Within GGA-PBEsol, NaCl-type scandium arsenide (ScAs) is found to have an αV/3 (300 K) of 10.73 10⁻⁶/K, a heat-capacity-weighted average of the mode Grüneisen parameters at 300 K of 1.537, an isobaric heat capacity at 300 K of 47.28 J/(mol K) and an absolute entropy at 298.15 K of 58.64 J/(mol K).

Measurements on Pb (Fm-3m) find a linear thermal expansion coefficient of 29.2 10⁻⁶/K (253 to 373 K), a Grüneisen parameter of 2.7 (close-packed), a heat capacity of 26.9 J/(mol K) (face-centered cubic) and a standard entropy of 64.8 J/(mol K) (298.15 K, evaluated compilation). Within GGA-PBEsol, lead (Pb) (Fm-3m) is found to have an αV/3 (300 K) of 23.16 10⁻⁶/K, a heat-capacity-weighted average of the mode Grüneisen parameters at 300 K of 2.358, an isobaric heat capacity at 300 K of 26.41 J/(mol K) and an absolute entropy at 298.15 K of 62.51 J/(mol K).

Experiment gives NbB2 (P6/mmm) a linear thermal expansion coefficient of 8 10⁻⁶/K (300 to 1300 K), a heat capacity of 48 J/(mol K) (hexagonal) and a standard entropy of 39 J/(mol K) (298 K). Within PET-OMAD-S (machine-learned potential), AlB2-type NbB2 (P6/mmm) is found to have an αV/3 (300 K) of 8.344 10⁻⁶/K, a heat-capacity-weighted average of the mode Grüneisen parameters at 300 K of 2.069, an isobaric heat capacity at 300 K of 50.73 J/(mol K) and an absolute entropy at 298.15 K of 40.71 J/(mol K).

Experimentally, SrO (Fm-3m) has a linear thermal expansion coefficient of 13.3 10⁻⁶/K (273 to 1473 K), a Grüneisen parameter of 1.68 (NaCl structure, thermodynamic), a heat capacity of 45.41 J/(mol K) (298.15 K) and a standard entropy of 54 J/(mol K) (cubic). Within PET-OMAD-S (machine-learned potential), rock-salt SrO (Fm-3m) is found to have an αV/3 (300 K) of 12.78 10⁻⁶/K, a heat-capacity-weighted average of the mode Grüneisen parameters at 300 K of 1.517, an isobaric heat capacity at 300 K of 45.96 J/(mol K) and an absolute entropy at 298.15 K of 56.42 J/(mol K).

Ag3Pb (Pm-3m) was studied in GGA-PBEsol, where its αV/3 (300 K) equals 24.32 10⁻⁶/K, its heat-capacity-weighted average of the mode Grüneisen parameters at 300 K equals 2.974, its isobaric heat capacity at 300 K equals 105.56 J/(mol K) and its absolute entropy at 298.15 K equals 201.52 J/(mol K).

Within GGA-PBEsol, Mg2TlY3 (P-3m1) is found to have an αV/3 (300 K) of 13.66 10⁻⁶/K, a heat-capacity-weighted average of the mode Grüneisen parameters at 300 K of 1.360, an isobaric heat capacity at 300 K of 149.82 J/(mol K) and an absolute entropy at 298.15 K of 244.32 J/(mol K).

Experimentally, TiH2 (I4/mmm) has a heat capacity of 30.3 J/(mol K) (298.15 K) and a standard entropy of 29.7 J/(mol K) (298.15 K). Experimentally, TiH2 (Fm-3m) has a linear thermal expansion coefficient of 12.53 10⁻⁶/K (powder, 303 to 673 K, in-situ EXAFS). epsilon-titanium hydride (TiH2) was studied in LDA, where its αV/3 (300 K) equals 5.202 10⁻⁶/K, its heat-capacity-weighted average of the mode Grüneisen parameters at 300 K equals 1.106, its isobaric heat capacity at 300 K equals 27.363 J/(mol K) and its absolute entropy at 298.15 K equals 26.235 J/(mol K).

Measurements on LiF (Fm-3m) find a linear thermal expansion coefficient of 33.2 10⁻⁶/K (cubic, 298 K), a Grüneisen parameter of 1.63 (NaCl structure, from thermal data), a heat capacity of 41.6 J/(mol K) (298.15 K, evaluated compilation) and a standard entropy of 35.9 J/(mol K) (cubic, 298 K). Within LDA, rock salt lithium fluoride (LiF) is found to have an αV/3 (300 K) of 27.51 10⁻⁶/K, a heat-capacity-weighted average of the mode Grüneisen parameters at 300 K of 1.647, an isobaric heat capacity at 300 K of 40.88 J/(mol K) and an absolute entropy at 298.15 K of 32.42 J/(mol K).